| compound | symmetry | case | functional | remark | result | experiment |
|---|---|---|---|---|---|---|
| SrBa3S4 | R-3m | - | DFT (PBEsol) | without LO-TO splitting | highest zone-center phonon 249 cm⁻¹ | - |
| Sn4S3SeTe4 | P3m1 | - | DFT-LDA | doubtful: it includes the strain energy of another functional's geometry | formation energy -0.19 eV per atom | - |
| GeSe | I4/m | - | r2SCAN with spin–orbit coupling | - | valence spin splitting 0.00 meV; valence spin splitting coefficient α 0.00 eV Å; conduction spin splitting 0.00 meV; conduction spin splitting coefficient α 0.00 eV Å | - |
| hurlbutite (CaBe2(PO4)2) | - | - | r2SCAN meta-GGA | - | elastic constant (C11) 179 GPa; elastic constant (C12) 57.1 GPa; elastic constant (C13) 63.5 GPa; elastic constant (C22) 194 GPa; elastic constant (C23) 62.6 GPa; elastic constant (C33) 118 GPa | - |
| Sr2LaPt | P4/nmm | (001) surface plane, terminated by Sr over Sr, Sr and Pt | r2SCAN meta-GGA | - | work function 2.49 eV | - |
| Ag2P2O5F2 | C2/c | holes | r2SCAN with spin–orbit coupling | The holes are so heavy that they may hop rather than move in bands, which the calculation assumes | Seebeck coefficient at 900 K (doping 1e+18 per cm³) 837 μV/K; Seebeck coefficient at 900 K (doping 1e+19 per cm³) 639 μV/K; Seebeck coefficient at 900 K (doping 1e+20 per cm³) 440 μV/K; Seebeck coefficient at 900 K (doping 1e+21 per cm³) 242 μV/K | - |
| beta-V2O5 | - | - | r2SCAN+D3(BJ) | - | volume 11.2 Å³ per atom | V2O5 (Pmmn): volume 12.91 Å³/atom (diffraction) |
| Be2GeSiAs4 | I-4 | neutral beryllium vacancy defect (Vac_Be), 2a site (0, 0, 0), Be-rich conditions | r2SCAN meta-GGA | - | unrelaxed formation energy 2.80 eV; change of net moment 0.0 μB | - |
| RbPtO6I | P-31c | - | DFT (PBEsol) | - | volume 16.5 Å³ per atom | - |
| I4/mmm TiH2(101) on P42/nmc HgI2(001) | - | - | r2SCAN+rVV10 | - | shortest distance across 2.89 Å; interface dipole -0.33 eV | - |
| MgSi | Cmcm | - | r2SCAN meta-GGA | elastically unstable | density 2.33 g/cm³ | - |
| Li4Fe3GaO8 | R-3m | - | r2SCAN+U | - | Neel temperature 19 K; mean field temperature 82 K; Curie Weiss temperature 60 K | - |